We ran DFT-PBE on LaErO3 (Pnma) and found that its theoretical density is 7.74 g/cc and its energy relative to competing phases is 26 meV/atom.
We ran r2SCAN+rVV10 on cubic perovskite cesium magnesium trichloride and found that its theoretical density is 3.42 g/cc and its cohesive energy of the solid is 3.64 eV/atom. In the lab, CsMgCl3 (hexagonal, CsNiCl3 type, P63/mmc) shows a density of 3.07 g/cm³ (single crystal, directly measured density).
When SbB5As4O20 (I-4) is calculated with r2SCAN+rVV10, the energy relative to competing phases is 40 meV/atom and the cohesive energy of the solid is 5.30 eV/atom.
We ran DFT-PBE on Sc2BC2 (I4/mmm) and found that its enthalpy of formation is -0.58 eV/atom.
When defect chalcopyrite cadmium indium telluride is calculated with DFT-PBEsol, the atomic volume is 34.5 Å³/atom. In the lab, it shows a volume of 34.10 Å³/atom (diffraction).
When NbCrF6 (P-1) is calculated with r2SCAN+U, the maximum local magnetic moment is 3.12 μB, the volume magnetization μ0M is 0.00 T and the ferromagnetic stabilization energy relative to the lowest competing magnetic order is -2 meV per magnetic atom.
When half-Heusler ScPtSb (F-43m) is calculated with GW (G0W0@PBE), the calculated min. direct gap is 0.918 eV.
We ran hybrid DFT (HSE06) on Fe2LiO3 (P-1) and found that its calculated direct band gap is 1.68 eV and its theoretical density is 5.06 g/cc.